Computed values

When Ni8Zn (#139) is calculated with r²SCAN, the permittivity at 633 nm (ε1) is -12 and the permittivity at 633 nm (ε2) is 21.
We ran r²SCAN on AuCa4Ge3 (#25) and found that its mean Bader basin volume (Ca) is 15.2 Å³, its mean Bader basin volume (Au) is 37.6 Å³ and its mean Bader basin volume (Ge) is 34.1 Å³.
We ran r²SCAN + SOC on Ge4P4Ru (#1) and found that its r2SCAN gap with the coupling is 1.26 eV.
When CuS2Y (#156) is calculated with LDA, the hole mass (harmonic mean over directions) is 0.373 m_e, the shear modulus (Hill average) is 40.77 GPa, the Young's modulus (Hill average) is 106.8 GPa, the elastic constant C11 is 163.6 GPa and the elastic constant C12 is 56.46 GPa.
When In2MgPd4Y (#166) is calculated with r²SCAN, the shear modulus is 35.1 GPa, the Young's modulus is 95.6 GPa, the Poisson ratio is 0.36, the density is 8.88 g/cm³, the hydrostatic bulk modulus is 114 GPa and the universal anisotropy index is 1.0.
When InSc6Sn (#123) is calculated with r²SCAN, the reflectance (450 nm) is 40 %, the reflectance (550 nm) is 48 %, the reflectance (633 nm) is 53 % and the reflectance (650 nm) is 53 %.
We ran r²SCAN on In_i diffusion in AlN (charge state +3) (remark: r2SCAN's barrier changed by +0.38 eV from the smaller supercell to the larger, so it may not be converged in the cell's size; In r2SCAN a form with the displaced host atom further from the guest, or the host further rearranged, lies up to 0.3 eV below the lowest compact form) and found that its migration barrier (within the (0 0 1) plane) is 1.89 eV and its upper bound on the migration barrier (in all three dimensions) is 2.12 eV.
We ran PBEsol on CaSn2S3 (I4/mmm) and found that its volume is 23.4 Å³ per atom.
We ran HSE06 on TiSn2Se6 (C2/m) (remark: doubtful) and found that its calculated band gap is 0.51 eV.
Measurements on Sb2Se3 (Pnma) find a formation enthalpy of -128 kJ/mol (at 298.15 K, by direct synthesis calorimetry). We ran rev-vdW-DF2 on Sb2Se3 (#164) and found that its formation energy is -0.24 eV per atom.
We ran r²SCAN on the (103) surface of Bi2Pd2Sr (#11) and found that its work function is 3.83 eV.
We ran r²SCAN on La2NiRh (#38) and found that its field gradient Vzz (Ni) is 4.38 ×10²¹ V/m², its field gradient's asymmetry (Ni) is 0.52, its quadrupole coupling size (Ni) is 17.1 MHz, its highest NQR line (Ni) is 8.95 MHz, its field gradient Vzz (Rh) is 4.95 ×10²¹ V/m² and its field gradient's asymmetry (Rh) is 0.54.
We ran r²SCAN with HSE06 band edges on a v_O center in FO12Sr5V3 (#176) (site 6h at 0.53 0.13 0.25, in the growth that favours it most) (remark: further charges may be stable) and found that its formation energy with Fermi level at valence band top (charge +2) is -6.53 eV, its formation energy with Fermi level at valence band top (charge +1) is -2.93 eV and its formation energy with Fermi level at valence band top (charge 0) is 1.08 eV.
We ran r²SCAN on AlO3Rb3 (#12) and found that its volume is 19.5 Å³ per atom.
When AlCOSc (#166) is calculated with r²SCAN, the energy above hull is 15 meV/atom, the cohesive energy is 6.43 eV/atom and the density is 3.58 g/cm³.
When C12H2AgBr2N4 (P-1) is calculated with r²SCAN + SOC (remark: The undoped crystal's own electrons and holes change the coefficient by 10 μV/K or more up to 10¹⁸ per cm³ at 300 K, up to 10²⁰ at 600 K and up to 10²⁰ at 900 K, and the second set's often at heavier doping and lower temperature too. Those values hang on the gap, and on giving electrons and holes the same relaxation time. r2SCAN usually makes a gap too narrow. HSE06 gives these bands a gap of 0.55 eV), the undoped conductivity over relaxation time (300 K) is 0.0092 ×10¹⁸ per Ω m s, the undoped conductivity over relaxation time (600 K) is 0.41 ×10¹⁸ per Ω m s and the undoped conductivity over relaxation time (900 K) is 1.4 ×10¹⁸ per Ω m s.
We ran HSE06 on a S_As center (site 4 of 6) in Al4As6BIn (#156) (1 in 24) (remark: doubtful: it includes the strain energy of another functional's geometry) and found that its substitution energy is 0.53 eV.
When MnNaS2 (#31) is calculated with r²SCAN, the quadrupole coupling size (Mn) is 9.79 MHz and the highest NQR line (Mn) is 2.73 MHz.
When Cl6CsHgTa (#149) is calculated with r²SCAN+rVV10, the nearest neighbours (Ta–Cl) is 2.36 Å, the nearest neighbours (Hg–Cl) is 3.38 Å and the nearest neighbours (Cs–Cl) is 3.47 Å.
When In3Mg3Ni2Zn (#189) is calculated with optB88-vdW, the density of states within about 0.2 eV of the Fermi level is 0.282 states/eV per atom.
When AlTaO4 (F-43m) (on the lattice of AlVO4) is calculated with LC-ωPBE, the calculated smallest direct gap is 11.91 eV.
When ClPoRh (#12) is calculated with r²SCAN+rVV10, the layer thickness between outermost nuclei is 2.83 Å, the layer spacing in the crystal is 5.75 Å and the shortest contact between layers is 3.68 Å.
We ran r²SCAN on O3Te (#182) (at 600 K) and found that its frequency below which heat is carried (50%) is 99 cm-1 and its frequency below which heat is carried (90%) is 204 cm-1.
We ran r²SCAN on Ca2Rh3Y2 (#166) and found that its shear modulus is 24.9 GPa, its Young's modulus is 65.8 GPa, its Poisson ratio is 0.32, its density is 5.87 g/cm³, its hydrostatic bulk modulus is 59.4 GPa and its universal anisotropy index is 2.0.